Computed values

[PBE0] tetrahedrite Cu12Sb4S13: formation energy from the elements = -0.3 eV/atom; vs lab value: formation enthalpy -929 kJ/mol, or -0.332 eV per atom (at 298 K, by electromotive force measurements)
[r2SCAN with HSE06 band edges] monoclinic zirconium oxide [P21/c], interstitial H atom, in the growth that favours it most: energy of defect formation with the Fermi level at the gap centre = 0.70 eV
[r2SCAN] (010)-oriented ScHf3 surface [Cmcm]: WF = 3.6 eV
[r2SCAN] (10-11)-oriented NiAs-type molybdenum mononitride surface, terminated by N over Mo: WF = 4.2 eV; vs lab value: MoN (phase not stated): work function 5.33 eV (capacitor top electrode material)
[PET-OMAD-S (machine-learned potential)] ordered Ge2.5Si1.5C [Imm2] (remark: without LO-TO splitting): ω_max(Γ) = 583 cm⁻¹
[r2SCAN] Rb2LiBrF6 [Pmmn]: conduction-band density-of-states effective mass = 3.4 m0, conduction band effective density of states Nc at 300 K = 1.6e+20 per cm³, energy difference between the first and second conduction bands = 0.00 eV, mh* = 15 m0, DOS effective mass m*_DOS (holes) = 14 m0, effective density of states in the valence band at 300 K = 1.3e+21 per cm³
[r2SCAN+U] dichromium pentafluoride (Cr2F5) [C2/c]: mh* (21° from a*) = 3.7 m0
[r2SCAN] ZrV2B6 [P6/mmm]: Re(ε) at 633 nm = -1.3, ε2 at 633 nm = 16
[HSE12] Mg2VO4 [C2/m]: cell volume per atom = 11 Å³/atom
[r2SCAN] Hf3CoSi3 [C2/m]: ⟨V_Bader⟩(Hf) = 14.4 Å³, ⟨V_Bader⟩(Co) = 13.7 Å³, ⟨V_Bader⟩(Si) = 18.1 Å³
[SevenNet-0 (machine-learned potential)] Na4HClBr2 [P2/m]: lowest optical phonon frequency at Γ (imaginary shown as negative) = 62.06 cm⁻¹
[r2SCAN] Ta15W [Pm-3m]: Re(ε) at 633 nm = -3.1, ε2 at 633 nm = 7.5
[r2SCAN+rVV10] La6IrTe5 [C2/m]: La-5d N(EF) per eV per La atom = 0.84, La-4f N(EF) per eV per La atom = 0.093, Ir-5d N(EF) per eV per Ir atom = 0.19, Te-5s N(EF) per eV per Te atom = 0.003, Te-5p N(EF) per eV per Te atom = 0.066
[r2SCAN] FeRh4CuAl2 [P4/mmm]: log-log slope of magnetic moment versus volume = 0.53, bulk modulus under hydrostatic loading = 215 GPa
[r2SCAN] SrY3Mg4 [P4/mmm]: μ0M = 0.014 T, Fermi-level spin polarization = -11 %
[PBEsol] GaBP2 [P-4m2] (remark: doubtful: the gap is so narrow that the bands may be inverted): me* = 0.25 m0